| Compound | Space group | Case | Method | Calculated bandgap energy [eV] | experiment |
|---|---|---|---|---|---|
| Bi₂SnIn₉ | #123 | +0.5% biaxial strain in the (001) plane | GGA-PBEsol | 0.00 | - |
| HfZrRuCo | F-43m | - | HSE | 0.00 | - |
| Mo₂Sc₄Ge₃C₃ | #15 | - | HSE | 0.00 | - |
| Ag₂KTe₂ | #11 | - | HSE | 0.00 | - |
| CuInSbO4 | Imma | - | LDA+U | 0.00 | - |
| GaHg₂CuTe₄ | #121 | - | r2SCANh | 0.51 | - |
| InN | #194 | - | HSE12 | 0.79 | InN (phase not stated): band gap = 0.7 eV (typical value) |
| InCuSr₂O₃S | #129 | - | HSE | 2.00 | band gap = 2.29 eV (powder, diffuse reflectance) |